Within PBEsol, MgBe$_{2}$N$_{2}$ (P$\bar{3}$m1) (+1% uniaxial strain along [0001]) (remark: without LO-TO splitting) is found to have a highest zone-center phonon of 773 cm⁻¹. Within LDA, ordered In$_{0.75}$Ga$_{0.25}$Sb (P$\bar{4}$3m) (remark: without LO-TO splitting) is found to have a highest zone-center phonon of 198 cm⁻¹. Ta$_{2}$O$_{4}$IBr (Amm2) was studied in r2SCAN+rVV10 (remark: without LO-TO splitting), where its highest zone-center phonon equals 826 cm⁻¹. ordered Hf$_{0.6}$Zr$_{0.4}$S$_{2}$ (C2/m) was studied in PET-MAD-S 1.6+D3(BJ) (machine-learned potential) (remark: without LO-TO splitting), where its highest zone-center phonon equals 339 cm⁻¹. B2 RuAl (Pm$\bar{3}$m) (at 2.5 GPa) was studied in PBE (remark: without LO-TO splitting), where its highest zone-center phonon equals 317 cm⁻¹. Within r2SCAN, Na4C2N4H2(CN2) (C2) (remark: without LO-TO splitting) is found to have a highest zone-center phonon of 3320 cm⁻¹. B2 NiAl (Pm-3m) was studied in PBE (remark: without LO-TO splitting), where its highest zone-center phonon equals 290 cm⁻¹. Within PET-OMAD-S (machine-learned potential), CaAl2Se4 (I-4) (remark: without LO-TO splitting) is found to have a highest zone-center phonon of 382 cm⁻¹. Within r2SCAN, NaLiTeO$_{4}$ (Pmc2$_{1}$) (remark: without LO-TO splitting) is found to have a highest zone-center phonon of 790 cm⁻¹. In the lab, PbTe (Fm-3m) shows a highest zone-centre phonon of 31.69 cm⁻¹ (300 K, zone-centre TO phonon). Within PBEsol, B1 PbTe (remark: without LO-TO splitting) is found to have a highest zone-center phonon of 45 cm⁻¹. NaPF6 (Fm-3m) was studied in PBEsol (remark: without LO-TO splitting), where its highest zone-center phonon equals 813 cm⁻¹. Within r2SCAN+rVV10, BeHfSe$_{3}$ (Cmc2$_{1}$) (remark: without LO-TO splitting) is found to have a highest zone-center phonon of 504 cm⁻¹.